compound & space group & system & theory & result & experimental value \\
\hline
4H-carborundum & - & under 10 GPa & PBEsol+D3(BJ) & minimum optical phonon frequency ω$_{min}$ at the Γ point (imaginary modes negative) 186.9 cm^-1 & - \\
Ge5Si3C2 & Cm & - & r²SCAN & average DOS within approximately ±0.2 eV of the Fermi level 0.059 states/eV per atom & - \\
Cs2AgNbSe4 & Fddd & - & r2SCAN+rVV10 & theoretical density 3.25 g/cc; ΔE vs. competing phases 171 meV/atom; E$_{coh}$ 3.74 eV atom⁻¹ & - \\
FeNbO$_4$ (ferric niobate) & #113 & - & r2SCAN+U & mean atomic volume 11 Å^3/atom & FeNbO4 (P2/c): volume 10.82 Å³/atom (diffraction) \\
LiGaSi2N4 & Pmn21 & wavelength: 1064 & at 1064 nm, r2SCAN carried to HSE06's gap by Miller's rule & d$_{eff}$ (1064 nm, best phase-matching direction) 0.00 pm/V; d_eff²/n³ for phase-matched SHG at 1064 nm 0.00 pm²/V²; powder d$_{eff}$ (λ = 1064 nm) 1.38 pm/V; d$_{max}$ at 1064 nm for E(2ω) ∥ E(ω) 2.31 pm/V & - \\
Cs2NaInF6 & Fm-3m & - & HSE06 & static dielectric constant ε$_0$ 7 & - \\
F6 Na2 Rb1 Sc1 & #146 & - & r²SCAN & theoretical density 3.27 g/cc; E$_{coh}$ 4.74 eV atom⁻¹ & - \\
MgRu2Sb & Fm-3m & metal: Mg & r²SCAN & onset voltage of reduction relative to magnesium 0.20 V; specific capacity for the first step of reduction by magnesium 77 mAh/g; oxidative stability limit versus magnesium 0.33 V; theoretical Mg capacity of the first oxidation plateau 154 mAh/g & - \\
Ca1 Sr1 Te2 & #123 & - & PBEsol & theoretical density 4.715 g/cc; average nearest-neighbor distance 3.230 Å; mean Sr–neighbor distance (6 nearest neighbors) 3.230 Å; mean Ca–neighbor distance (6 nearest neighbors) 3.230 Å & - \\
Al1 As1 Ga1 Sb1 & #160 & (11$\bar{2}$0) slab, 6.3 Å slab & HSEsol & calculated energy gap 0.7 eV & - \\
Ba1 In2 Mg3 & #191 & - & r²SCAN & mean atomic volume 29 Å^3/atom & - \\
NaYS$_2$ (sodium yttrium sulfide) & #166 & - & PBEsol & a-axis lattice constant 3.935 Å; c-axis lattice parameter 19.76 Å; theoretical density 3.308 g/cc; average nearest-neighbor distance 2.766 Å; mean Na–neighbor distance (6 nearest neighbors) 2.895 Å & a = 3.968, c = 19.89 Å (α-NaFeO2 type, X-ray diffraction) \\
WS$_2$ (tungsten(IV) sulfide) & #194 & 2D sheet, 1 monolayer & LDA & energy of cleavage 0.3 J/m2 & - \\
Sb2 Se1 Te2 & #166 & 2D sheet, 1 monolayer & PBE+D4 & energy of cleavage 0.5 J/m2 & - \\
Cu1 Li1 Se1 & #129 & - & r²SCAN & theoretical density 5.25 g/cc; E$_{coh}$ 3.43 eV atom⁻¹ & - \\
Li2 Si1 Sr1 & #59 & - & r²SCAN & net magnetic moment μ 0.0 μ_B/atom & - \\